{"compound": "MoSi", "space_group": "P4/nmm", "method": "r²SCAN", "elastic constant C33 [GPa]": 433.4, "elastic constant C44 [GPa]": 199.7, "νH": 0.223, "longitudinal acoustic velocity (polycrystalline average) [km/s]": 7.757, "polycrystalline transverse sound velocity [km/s]": 4.632, "Debye temperature from elastic wave velocities [K]": 633.9}
{"compound": "trigonal FeCaRbCsH6", "space_group": "P3m1, no. 156", "method": "GGA-PBEsol", "elastic constant C33 [GPa]": 75.79, "elastic constant C44 [GPa]": 6.00, "νH": 0.236, "longitudinal acoustic velocity (polycrystalline average) [km/s]": 3.165, "polycrystalline transverse sound velocity [km/s]": 1.860, "Debye temperature from elastic wave velocities [K]": 233.9}
{"compound": "orthorhombic Cu2Y", "space_group": "Imma, no. 74", "method": "r2SCAN+D4", "elastic constant C33 [GPa]": 126, "elastic constant C44 [GPa]": 12.6, "elastic constant C66 [GPa]": 12.6}
{"compound": "tetragonal Sn8GeSi", "space_group": "I-4, no. 82", "method": "GGA-PBEsol", "elastic constant C33 [GPa]": 71.95, "elastic constant C44 [GPa]": 32.85, "ω_max(Γ) of the simulation cell [cm-1]": 318.5, "Ge9Si–Sn9Si mixing energy (I-4 endmembers as reference) [meV per atom]": 9.001, "νH": 0.265, "Vickers hardness HV from an empirical formula [GPa]": 3.933}
{"compound": "scandium aluminate perovskite", "method": "vdW-DF2", "elastic constant C33 [GPa]": 368, "elastic constant C44 [GPa]": 108, "elastic constant C66 [GPa]": 141}
{"compound": "Sr2SF2", "space_group": "P-3m1", "method": "vdW-DF-C09", "elastic constant C33 [GPa]": 112.2, "elastic constant C44 [GPa]": 41.43, "νH": 0.271, "longitudinal acoustic velocity (polycrystalline average) [km/s]": 5.252, "polycrystalline transverse sound velocity [km/s]": 2.942, "Debye temperature from elastic wave velocities [K]": 357.2}
{"compound": "tetragonal Mg4Sb2O", "space_group": "I4/mmm, no. 139", "method": "GGA-PBEsol", "elastic constant C33 [GPa]": 117.9, "elastic constant C44 [GPa]": 24.73, "νH": 0.290, "longitudinal acoustic velocity (polycrystalline average) [km/s]": 4.989, "polycrystalline transverse sound velocity [km/s]": 2.714, "Debye temperature from elastic wave velocities [K]": 337.1}
{"compound": "tetragonal Ga3Ir2Fe", "space_group": "P4/mmm, no. 123", "method": "HSE06", "elastic constant C33 [GPa]": 396.4, "elastic constant C44 [GPa]": 101.4, "νH": 0.299, "longitudinal acoustic velocity (polycrystalline average) [km/s]": 5.267, "polycrystalline transverse sound velocity [km/s]": 2.820, "Debye temperature from elastic wave velocities [K]": 398.6}
{"compound": "tetragonal Sn7Co2Ca", "space_group": "I4/mmm, no. 139", "method": "GGA-PBEsol", "elastic constant C33 [GPa]": 121.3, "elastic constant C44 [GPa]": 21.51, "νH": 0.323, "longitudinal acoustic velocity (polycrystalline average) [km/s]": 3.886, "polycrystalline transverse sound velocity [km/s]": 1.987, "Debye temperature from elastic wave velocities [K]": 238.2}
{"compound": "AuAsO4", "space_group": "I-4", "method": "GGA-PBEsol", "elastic constant C33 [GPa]": 54.51, "elastic constant C44 [GPa]": 27.10, "νH": 0.241, "longitudinal acoustic velocity (polycrystalline average) [km/s]": 3.722, "polycrystalline transverse sound velocity [km/s]": 2.174, "Debye temperature from elastic wave velocities [K]": 300.1}
{"compound": "cubic gadolinium gallium garnet (Gd3Ga5O12)", "space_group": "Ia-3d, no. 230", "method": "r²SCAN", "elastic constant C33 [GPa]": 284, "elastic constant C44 [GPa]": 88.9, "elastic constant C66 [GPa]": 88.9, "experimental value": "C44 90.4 GPa (garnet, single crystal, 293 K)"}
{"compound": "euclase (BeAlSiO5H)", "method": "HSE06", "elastic constant C33 [GPa]": 324, "elastic constant C44 [GPa]": 108, "elastic constant C66 [GPa]": 83.1}
{"compound": "MgHf3Pt2", "space_group": "P4/mmm", "method": "r²SCAN", "elastic constant C33 [GPa]": 174.5, "elastic constant C44 [GPa]": 49.17, "νH": 0.358, "longitudinal acoustic velocity (polycrystalline average) [km/s]": 3.768, "polycrystalline transverse sound velocity [km/s]": 1.772, "Debye temperature from elastic wave velocities [K]": 223.6}
{"compound": "PbSeS", "space_group": "P-4m2", "method": "r2SCAN+D3(BJ)", "remark": "doubtful: it relaxed to a cell whose proportions differ from the given one's by over 8%", "elastic constant C33 [GPa]": 27.80, "elastic constant C44 [GPa]": 4.26, "νH": 0.387}
{"compound": "trigonal Nb2Ag2MgBaO8", "space_group": "P-3, no. 147", "system": "using the BaMgAg2As2O8 cell parameters", "method": "r²SCAN", "elastic constant C33 [GPa]": 162.9, "elastic constant C44 [GPa]": 33.46, "νH": 0.374, "longitudinal acoustic velocity (polycrystalline average) [km/s]": 5.269, "polycrystalline transverse sound velocity [km/s]": 2.360, "Debye temperature from elastic wave velocities [K]": 332.4}
{"compound": "tetragonal RhSrGe2Si", "space_group": "I4mm, no. 107", "method": "GGA-PBEsol", "elastic constant C33 [GPa]": 164.1, "elastic constant C44 [GPa]": 48.36, "directionally averaged bare plasma frequency [eV]": 4.418, "ab-plane unscreened plasma frequency [eV]": 4.130, "unscreened plasma frequency along c [eV]": 4.945, "⟨ρλ⟩ (orientational average) [10⁻¹⁶ Ω m²]": 16.97}
{"compound": "BaRu2SbP", "space_group": "I4mm", "system": "on the lattice of BaRu2AsP", "method": "GGA-PBEsol", "elastic constant C33 [GPa]": 93.83, "elastic constant C44 [GPa]": 57.64, "νH": 0.300, "longitudinal acoustic velocity (polycrystalline average) [km/s]": 4.613, "polycrystalline transverse sound velocity [km/s]": 2.468, "Debye temperature from elastic wave velocities [K]": 302.6}
{"compound": "rock-salt sodium fluoride", "method": "HSE06+D3", "elastic constant C33 [GPa]": 129, "elastic constant C44 [GPa]": 28.9, "elastic constant C66 [GPa]": 28.9, "experimental value": "C44 28 GPa (single crystal)"}
{"compound": "geversite (platinum diantimonide)", "method": "PBE+D3", "elastic constant C33 [GPa]": 233, "elastic constant C44 [GPa]": 49.1, "elastic constant C66 [GPa]": 49.1, "experimental value": "C44 59 GPa (pyrite, single crystal, 298 K, ultrasonic pulse-echo)"}
{"compound": "tetragonal WSi2", "space_group": "I4/mmm", "method": "vdW-DF2", "elastic constant C33 [GPa]": 438, "elastic constant C44 [GPa]": 165, "elastic constant C66 [GPa]": 168, "experimental value": "C33 552.3 GPa, C44 211.6 GPa, C66 217.5 GPa"}
{"compound": "tetragonal Nb3C2", "space_group": "P4/mbm, no. 127", "method": "GGA-PBEsol", "elastic constant C33 [GPa]": 461.7, "elastic constant C44 [GPa]": 148.9, "νH": 0.266, "longitudinal acoustic velocity (polycrystalline average) [km/s]": 7.544, "polycrystalline transverse sound velocity [km/s]": 4.259, "Debye temperature from elastic wave velocities [K]": 618.9}
{"compound": "fluorite CdF2", "space_group": "Fm-3m", "method": "rev-vdW-DF2", "elastic constant C33 [GPa]": 174, "elastic constant C44 [GPa]": 19.5, "elastic constant C66 [GPa]": 19.5, "experimental value": "C44 22 GPa (fluorite, single crystal, 295 K)"}
{"compound": "orthorhombic bismuth zinc oxyborate (Bi2ZnB2O7)", "space_group": "Pba2, no. 32", "method": "RPBE", "elastic constant C33 [GPa]": 144, "elastic constant C44 [GPa]": 42.3, "elastic constant C66 [GPa]": 41.6}
{"compound": "cubic magnesium stannide", "method": "vdW-DF-cx", "elastic constant C33 [GPa]": 77.7, "elastic constant C44 [GPa]": 34.0, "elastic constant C66 [GPa]": 34.0, "experimental value": "C44 36.6 GPa (sound velocities)"}
{"compound": "rhombohedral BiFeO3", "space_group": "R3c", "method": "LAK", "elastic constant C33 [GPa]": 141, "elastic constant C44 [GPa]": 21.8, "elastic constant C66 [GPa]": 55.8, "experimental value": "C44 40 GPa (by acoustic pump-probe spectroscopy, on a single crystal)"}
{"compound": "orthorhombic yttrium orthoaluminate (YAlO3)", "space_group": "Pnma, no. 62", "method": "revTPSS", "elastic constant C33 [GPa]": 365, "elastic constant C44 [GPa]": 139, "elastic constant C66 [GPa]": 161}
{"compound": "tetragonal cadmium germanium nitride (CdGeN2)", "space_group": "I-42d, no. 122", "method": "GGA-PBEsol", "elastic constant C33 [GPa]": 191.0, "elastic constant C44 [GPa]": 102.8, "νH": 0.311, "longitudinal acoustic velocity (polycrystalline average) [km/s]": 6.160, "polycrystalline transverse sound velocity [km/s]": 3.227, "Debye temperature from elastic wave velocities [K]": 456.6}
{"compound": "trigonal tellurium (Te)", "space_group": "P3_121, no. 152", "system": "under 0.5 GPa", "method": "r²SCAN", "elastic constant C33 [GPa]": 67.61, "elastic constant C44 [GPa]": 28.82, "νH": 0.228, "longitudinal acoustic velocity (polycrystalline average) [km/s]": 2.559, "polycrystalline transverse sound velocity [km/s]": 1.518, "Debye temperature from elastic wave velocities [K]": 153.1, "experimental value": "Te (P3121) at ambient pressure: Debye temperature 152 K (calorimetric, limit T to 0 K); Te (P3221) at ambient pressure: C33 72 GPa, transverse speed of sound 1.41 km/s (polycrystal, 98% dense, ultrasonic pulse-echo); Te (hexagonal, P3121) at ambient pressure: Poisson's ratio 0.33, longitudinal speed of sound 2610 m/s, or 2.61 km/s (293 K); Te (trigonal, P3121) at ambient pressure: C44 31.2 GPa (single crystal)"}
{"compound": "trigonal Ge4Sn2STe5", "space_group": "P3m1, no. 156", "method": "GGA-PBEsol", "elastic constant C33 [GPa]": 53.69, "elastic constant C44 [GPa]": 38.32, "νH": 0.220, "longitudinal acoustic velocity (polycrystalline average) [km/s]": 3.644, "polycrystalline transverse sound velocity [km/s]": 2.183, "Debye temperature from elastic wave velocities [K]": 241.1}
{"compound": "ScIr2Ge", "space_group": "I4/mmm", "method": "GGA-PBEsol", "elastic constant C33 [GPa]": 317.9, "elastic constant C44 [GPa]": 85.92, "ω_max(Γ) of the simulation cell [cm-1]": 295.0, "νH": 0.338}
{"compound": "tetragonal Al3Co2Ta", "space_group": "P4/mmm, no. 123", "method": "r²SCAN", "elastic constant C33 [GPa]": 273.5, "elastic constant C44 [GPa]": 150.0, "νH": 0.238, "longitudinal acoustic velocity (polycrystalline average) [km/s]": 6.485, "polycrystalline transverse sound velocity [km/s]": 3.802, "Debye temperature from elastic wave velocities [K]": 534.2}
{"compound": "trigonal HfAg2P2", "space_group": "P-3m1, no. 164", "method": "LDA", "elastic constant C33 [GPa]": 163.5, "elastic constant C44 [GPa]": 76.76, "νH": 0.317, "longitudinal acoustic velocity (polycrystalline average) [km/s]": 4.807, "polycrystalline transverse sound velocity [km/s]": 2.487, "Debye temperature from elastic wave velocities [K]": 320.3}